{"compound": "B2 MgPd", "method": "PBEsol", "bulk elastic modulus [GPa]": 105}
{"compound": "BaCdTi2O6", "space_group": "R-3", "method": "r2SCAN", "formation energy [eV atom⁻¹]": -2.91}
{"compound": "alpha-Ca", "method": "PBEsol", "Poisson's ratio from the Hill-averaged bulk and shear moduli": 0.308, "longitudinal sound velocity vl (polycrystalline) [km/s]": 4.175, "shear sound speed (polycrystalline) [km/s]": 2.200, "θD from the mean sound velocity [K]": 213.0, "lab value": "Poisson's ratio = 0.31 (polycrystal, 295 K), longitudinal speed of sound = 4.39 km/s, transverse speed of sound = 2210 m/s (fcc (A1), 348 K), Debye temperature = 230 K (compiled low-temperature limit)"}
{"compound": "In1 N2 Sc1", "space_group": "P-4m2, #115", "system": "ε_[001] = +1.2%, uniaxial", "method": "PBEsol", "mean atomic volume [Å³/atom]": 14.8}
{"compound": "Al1 As1 Fe6 N2", "space_group": "I-42m, #121", "system": "(100) surface, 7.8 Å slab", "method": "PBE", "mean nearest-neighbor separation [Å]": 1.959, "distance between the top and bottom atomic planes of the slab [Å]": 6.823, "closest atom–atom distance [Å]": 1.784}
{"compound": "Nd4 O9 Se5 Ti4", "space_group": "Amm2, #38", "method": "r2SCAN", "crystallographic density Dx [g/cm3]": 5.68}
{"compound": "C4 Mo1 N1 Ti4", "space_group": "R-3m, #166", "method": "r2SCAN", "crystallographic density Dx [g/cm3]": 5.79, "energy relative to competing phases [meV/atom]": 55, "cohesive energy Ec [eV atom⁻¹]": 6.96, "DOS(EF) [per eV per atom]": 0.34}
{"compound": "Mn4 O8 Zn1", "space_group": "C2/m, #12", "method": "MACE-MPA-0 (machine-learned potential)", "mean atomic volume [Å³/atom]": 11.9}